At the PBEsol level, Cd$_{2}$HgS$_{2}$Te (space group P3m1) (remark: without LO-TO splitting) shows a top optical phonon of 283 cm-1.

At the r2SCAN level, In3Ga4P7 (space group R3m) (remark: without LO-TO splitting) shows a top optical phonon of 383 cm-1.

According to PET-MAD-S 1.6 (machine-learned potential), YAgSSe (space group R-3m) (remark: without LO-TO splitting) has a top optical phonon of 295 cm-1.

At the r2SCAN level, MgNb$_{2}$S$_{4}$ (space group Pnnm) (remark: without LO-TO splitting) shows a top optical phonon of 434 cm-1.

At the PBEsol level, rubidium germanide (RbGe) (space group P-62m) (remark: without LO-TO splitting) shows a top optical phonon of 349 cm-1.

According to r2SCAN, ThSi2-type YSi2 (space group I41/amd) (remark: without LO-TO splitting) has a top optical phonon of 427 cm-1.

At the MACE-MPA-0 (machine-learned potential) level, Li5AgCu (space group Imm2) (remark: without LO-TO splitting) shows a top optical phonon of 371 cm-1.

According to PBEsol, Ti3Mo5 (space group Imm2) (remark: without LO-TO splitting) has a top optical phonon of 287 cm-1.

At the PET-OMat-S (machine-learned potential) level, Pd$_{2}$Tl$_{3}$ (space group P-3m1) (-0.8% biaxial strain in the (10-10) plane) (remark: without LO-TO splitting) shows a top optical phonon of 140 cm-1.

At the PBEsol level, LiCu$_{3}$O$_{2}$ (space group P2) (remark: without LO-TO splitting) shows a top optical phonon of 734 cm-1.

At the SevenNet-0 (machine-learned potential) level, YAuInGa$_{4}$ (space group P4/mmm) (remark: without LO-TO splitting) shows a top optical phonon of 172 cm-1.

At the rVV10+U+SOC level, CeSnO4 (space group P4/mmm) (remark: without LO-TO splitting) shows a top optical phonon of 583 cm-1.

At the r2SCAN level, Sc$_{3}$As$_{2}$S (space group Immm) (-3% biaxial strain in the (100) plane) (remark: without LO-TO splitting) shows a top optical phonon of 322 cm-1.

At the r2SCAN level, Mn$_{2}$P$_{2}$S$_{7}$ (space group C2) (remark: without LO-TO splitting) shows a top optical phonon of 601 cm-1.

According to PBEsol, CrPd$_{3}$As$_{2}$ (space group Ibam) (remark: without LO-TO splitting) has a top optical phonon of 340 cm-1.

According to HSE06, PdNiF6 (space group R-3) (+1.5% shear strain between [0001] and [11-20]) (remark: without LO-TO splitting) has a top optical phonon of 603 cm-1.

According to LDA, pyrite-type ruthenium ditelluride (at 3 GPa) (remark: without LO-TO splitting) has a top optical phonon of 247 cm-1. Experimentally, RuTe2 (Pa-3) at ambient pressure has a highest zone-centre phonon of 247 cm⁻¹ (single crystal, 80 K, far-infrared reflectance peak).

At the MACE-MPA-0 (machine-learned potential) level, ScRh4Ga3 (space group R-3m) (remark: without LO-TO splitting) shows a top optical phonon of 248 cm-1.

According to PBEsol, BaZrO3 (space group I4/mcm) (-1.5% biaxial strain in the (001) plane) (remark: without LO-TO splitting) has a top optical phonon of 803 cm-1. Experiment gives unstrained BaZrO3 (cubic perovskite, Pm-3m) a highest zone-centre phonon of 516 cm⁻¹ (single crystal, infrared reflectivity with Kramers-Kronig analysis).

According to r2SCAN, CdPt3O6 (space group Cmmm) (remark: without LO-TO splitting) has a top optical phonon of 690 cm-1.

At the PBEsol level, ordered InAs$_{0.2}$Sb$_{0.8}$ (space group I-4) (remark: without LO-TO splitting) shows a top optical phonon of 203 cm-1.

At the SevenNet-0 (machine-learned potential) level, ordered TiTa$_{1.5}$Nb$_{1.5}$ (space group Immm) (remark: without LO-TO splitting) shows a top optical phonon of 172 cm-1.

At the HSE06+D3 level, aluminum nitride (AlN) (space group F-43m) (remark: without LO-TO splitting) shows a top optical phonon of 687 cm-1. In experiments on AlN (F-43m), the highest zone-centre phonon is 646 cm⁻¹ (film, infrared spectroscopic ellipsometry).

According to PBEsol, ordered AlP$_{0.5}$As$_{0.5}$ (space group P3m1) (+1.2% biaxial strain in the (0001) plane) (remark: without LO-TO splitting) has a top optical phonon of 408 cm-1.

According to PBEsol, ordered MgS$_{0.4}$Te$_{0.6}$ (space group I-4m2) (remark: without LO-TO splitting) has a top optical phonon of 331 cm-1.

At the r2SCAN level, CuIn$_{3}$P$_{2}$S$_{2}$ (space group P-4m2) (remark: without LO-TO splitting) shows a top optical phonon of 342 cm-1.

According to MACE-MPA-0 (machine-learned potential), TiHf$_{2}$NbO$_{8}$ (space group C222) (remark: without LO-TO splitting) has a top optical phonon of 691 cm-1.

According to r²SCAN+rVV10, BiN$_{2}$F$_{3}$ (space group P2$_{1}$/m) (remark: without LO-TO splitting) has a top optical phonon of 2405 cm-1.

At the r2SCAN level, Ba$_{4}$La$_{2}$Ti$_{3}$Nb$_{2}$O$_{18}$ (space group R-3m) (remark: has imaginary modes; without LO-TO splitting) shows a top optical phonon of 836 cm-1.

At the r²SCAN+rVV10 level, zinc-blende gallium nitride (remark: without LO-TO splitting) shows a top optical phonon of 552 cm-1. When it is measured, the highest zone-centre phonon is 552 cm⁻¹.

At the r2SCAN level, Ti2Se (space group Pnnm) (remark: without LO-TO splitting) shows a top optical phonon of 326 cm-1.

At the PBE0 level, lithium hydrogen selenide (LiHSe) (space group Ama2) (remark: without LO-TO splitting) shows a top optical phonon of 2403 cm-1.